Compound & Space group & Case & experiment & Functional & Remark & Result \\
\hline
Ga$_{4}$Pt$_{2}$AlSr & Amm2 & constrained to the SrMgPt$_{2}$Ga$_{4}$ lattice & - & DFT (PBEsol) & - & electronic DOS in a window of about ±0.2 eV centered on the Fermi energy 0.373 states/eV per atom \\
SnSr$_{2}$S$_{5}$ & P2$_{1}$2$_{1}$2 & - & - & r2SCAN meta-GGA & - & mean Bader charge on strontium atoms 1.55 e; mean Bader charge on tin atoms 1.62 e; mean Bader charge on sulfur atoms -0.95 e \\
anhydrite (CaSO$_{4}$) & Cmcm & interstitial hydrogen atom & - & r2SCAN with HSE06 band edges & - & free-to-bound emission linewidth at room temperature (electron capture in charge state 0) 1.07 eV \\
Cd$_{3}$Ba$_{3}$SbAs$_{2}$H$_{3}$ & R3 & - & - & r2SCAN meta-GGA & - & volumetric mass density 5.854 g/cm^3; average nearest-neighbor distance ⟨d$_{NN}$⟩ 2.321 Å; unit cell dimension a 8.002 Å; c-axis length 15.71 Å; average distance from the Cd site to its first coordination shell 1.930 Å \\
GaIn$_{3}$AsP$_{3}$ & R3m & - & - & r2SCAN meta-GGA & - & calculated smallest valence-to-conduction band gap at the same k-point 0.479 eV \\
AgBa$_{4}$O & Cmcm & - & - & r2SCAN meta-GGA & - & shortest Ba–O bond length 2.50 Å; shortest Ba–Ag bond length 3.41 Å \\
HfZrCSi & P4/mmm & - & - & DFT (PBEsol) & - & stiffness matrix element C13 59.21 GPa; stiffness matrix element C33 356.4 GPa; stiffness matrix element C44 65.84 GPa; Voigt-Reuss-Hill Poisson ratio ν$_{VRH}$ 0.254; longitudinal acoustic velocity (polycrystalline average) 5.910 km s⁻¹; polycrystalline transverse sound velocity 3.393 km s⁻¹ \\
ZnPt$_{3}$Ag$_{2}$ & P4/mmm & - & - & DFT (PBEsol) & - & E$_{form}$ -0.17 eV per atom \\
α-quartz SiO$_{2}$ & P3$_{2}$21 & carbon–zirconium defect pair (C$_{\mathrm{O}}$–Zr$_{\mathrm{Si}}$) & - & r2SCAN meta-GGA & the host may rearrange around C_O–Zr_Si(+1) & ε(+1/0) − E$_{v}$ 2.24 eV \\
stannite-type SnHgCu$_{2}$Te$_{4}$ & - & neutral missing tin atom, under tin-rich conditions & - & r2SCAN+rVV10 & - & formation energy of the unrelaxed defect 2.55 eV \\
DyAsTe & Pnma & - & - & HSE06+D3 & - & E$_{form}$ -1.48 eV per atom \\
IrZr$_{2}$Ge & P2$_{1}$/m & - & - & r2SCAN meta-GGA & - & zirconium 4d density of states at the Fermi energy per eV per zirconium atom 1.06; iridium 5d density of states at the Fermi energy per eV per iridium atom 0.39; germanium 4s density of states at the Fermi energy per eV per germanium atom 0.018; germanium 4p density of states at the Fermi energy per eV per germanium atom 0.34 \\
AuAgF$_{5}$(011) slab & P$\bar{1}$ & F termination above F and AgAuF, from the bulk band edges & - & HSE06 hybrid DFT & - & surface electron affinity 6.86 eV \\
IrCo$_{2}$ & P6/mmm & - & - & r2SCAN meta-GGA & - & optical absorption per unit volume of a small spherical particle in water between 400 and 700 nm 9.3 μm²/μm³; optical absorption per unit volume of a small spherical particle in water between 700 and 1350 nm 3.4 μm²/μm³ \\
BiYK$_{2}$S$_{4}$ & P2/m & - & - & r2SCAN+D3(BJ) & - & minimum optical phonon frequency ω$_{min}$ at the Γ point (imaginary modes negative) 58.04 cm-1; ε$_{∞}$ (isotropic average) 5.509; static refractive index n(0) averaged over directions 2.347 \\
BaLaPd2Sn4 & Amm2 & - & - & r2SCAN meta-GGA & - & mean Ba Bader volume 27.0 Å³; mean La Bader volume 25.4 Å³; mean Pd Bader volume 23.5 Å³; mean Sn Bader volume 28.5 Å³ \\
Sn$_{2}$In$_{3}$Ag$_{4}$ & C2/m & - & - & r2SCAN meta-GGA & - & reflectance at 450 nm 75 %; reflectance at 550 nm 74 %; reflectance at 633 nm 76 %; reflectance at 650 nm 77 % \\
CdYCsCl$_{6}$ & P312 & constrained to the CsScCdCl$_{6}$ lattice & - & HSE06 hybrid DFT & - & average electron effective mass 0.68 m0 \\
VGaF$_{6}$ & R$\bar{3}$ & evaluated at temperature T = 600 K & - & r2SCAN+U & - & Λ$_{median}$ of heat-carrying phonons 8.7 nm; median v$_{g}$ (heat carriers) 3.4 km s⁻¹; median relaxation time of heat-carrying phonons 2.6 ps \\
PbC12N4H10Cl2 & P-1 & - & - & r2SCAN+rVV10 & - & hole effective mass at 27° from [110] 2.5 m0; hole effective mass at 27° from [1$\bar{1}$$\bar{1}$] 3.9 m0; hole effective mass at 18° from [1$\bar{1}$1] 7.6 m0 \\
Sn$_{2}$Ga$_{3}$RuY$_{3}$ & P$\bar{6}$2m & - & - & r2SCAN meta-GGA & - & C11 113 GPa; C12 50.2 GPa; C13 55.0 GPa; C33 166 GPa; C44 67.5 GPa \\
NbRu5Al4 & P4/mmm & - & - & r2SCAN meta-GGA & - & phonon-limited in-plane resistivity ρ$_{ab}$ at room temperature 10.57 μΩ·cm; phonon contribution to the c-axis resistivity at room temperature 29.92 μΩ·cm; electron-phonon coupling parameter 0.351; electron mean free path λ (300 K) 9.882 nm \\
ScY$_{3}$O$_{6}$ & R$\bar{3}$ & - & - & r2SCAN meta-GGA & - & average volume per atom 14.1 Å3/atom \\
AlCu & Cmcm & - & AlCu (C2/m): volume = 14.03 Å³/atom (diffraction) & N12 & - & average volume per atom 13.5 Å3/atom \\